K$_{2}$TlIrBr$_{6}$ (#148) / r2SCAN+rVV10 / electric field gradient (EFG) V$_{zz}$ at potassium nuclei 0.84 ×10²¹ V/m² / EFG asymmetry parameter η at the K site 0.00 / magnitude of the K quadrupole coupling constant 1.23 MHz / K NQR frequency ν$_{NQR}$ (highest line) 0.616 MHz / electric field gradient (EFG) V$_{zz}$ at thallium nuclei 4.58 ×10²¹ V/m² / EFG asymmetry parameter η at the Tl site 0.00
CaPd$_{4}$ZnGa$_{2}$ (#166) / r2SCAN meta-GGA / bandwidth of hyperbolic dispersion 0.00 eV / average imaginary part of the interband relative permittivity (800–2500 nm) 26
amorphous Ge$_{39}$S$_{22}$Sb$_{12}$Se$_{27}$ / r2SCAN+rVV10 (remark: a learned potential made the glass) / specific mass 4.50 g cm⁻³
Ga4SnSe7 (Pc), on the r2SCAN+rVV10 structure / PBE0 / computed direct band gap 3.38 eV [experiment: band gap = 2.55 eV]
Sr$_{3}$AlO$_{4}$F (#140), mobile electrons / r2SCAN+SOC / maximum power factor divided by relaxation time at room temperature 3.7 ×10¹⁰ W/(m K² s) / maximum power factor divided by relaxation time at 600 K 10 ×10¹⁰ W/(m K² s) / maximum power factor divided by relaxation time at 900 K 15 ×10¹⁰ W/(m K² s)
Sc$_{x}$Bi$_{1-x}$VO$_{4}$ (x = 0.25) (#141), random solid solution / r2SCAN meta-GGA / average Sc–O nearest-neighbor distance 2.29 Å / average Bi–O nearest-neighbor distance 2.44 Å
CaLaMg$_{2}$ (#123) / r2SCAN meta-GGA / electric field gradient (EFG) V$_{zz}$ at calcium nuclei 1.15 ×10²¹ V/m² / EFG asymmetry parameter η at the Ca site 0.00 / magnitude of the Ca quadrupole coupling constant 1.14 MHz / Ca NQR frequency ν$_{NQR}$ (highest line) 0.244 MHz / electric field gradient (EFG) V$_{zz}$ at lanthanum nuclei -0.95 ×10²¹ V/m² / EFG asymmetry parameter η at the La site 0.00
Y$_{3}$Fe$_{5}$O$_{12}$ (YIG) (#230) / DFT-LDA / local spin moment on Fe 3.20 μB [experiment: ordered moment = 3.75 μB (garnet, for Fe, octahedral (a) site, polarized neutron diffraction)]
SiH3Br (Cmc21), at 4 GPa / HSE06+D3 / lowest Γ-point phonon frequency excluding acoustic modes (imaginary reported as negative) 57.18 cm⁻¹
CdIn$_{4}$Sb$_{4}$Se (#160) / r2SCAN meta-GGA / lowest Γ-point phonon frequency excluding acoustic modes (imaginary reported as negative) 24.93 cm⁻¹
Fe$_{2}$Co$_{3}$Pt$_{3}$ (#47) / r2SCAN+SOC / magnetization due to electron spin 1.47 T
RbKAgCl$_{3}$ (#11) / r2SCAN+rVV10 / average QTAIM atomic volume of Rb 27.8 Å³ / average QTAIM atomic volume of K 20.7 Å³ / average QTAIM atomic volume of Ag 21.7 Å³ / average QTAIM atomic volume of Cl 34.8 Å³
Ni2InAs (Pbcm) / r2SCAN meta-GGA / Re(ε) at 633 nm -4.8 / Im(ε) at 633 nm 15
TaTe4I (P-1), I vacancy / r2SCAN+rVV10 with HSE06 band edges / (+/0) thermodynamic transition level above the valence band edge 0.66 eV / (+/0) thermodynamic transition level below the conduction band edge 0.02 eV
trirutile magnesium tantalate / PBE0 / net magnetic moment μ 0.0 Bohr magnetons per atom
ordered Sn$_{0.5}$Ge$_{0.5}$ (#186) / HSE06 hybrid DFT / computed band gap in the presence of spin-orbit coupling 0.00 eV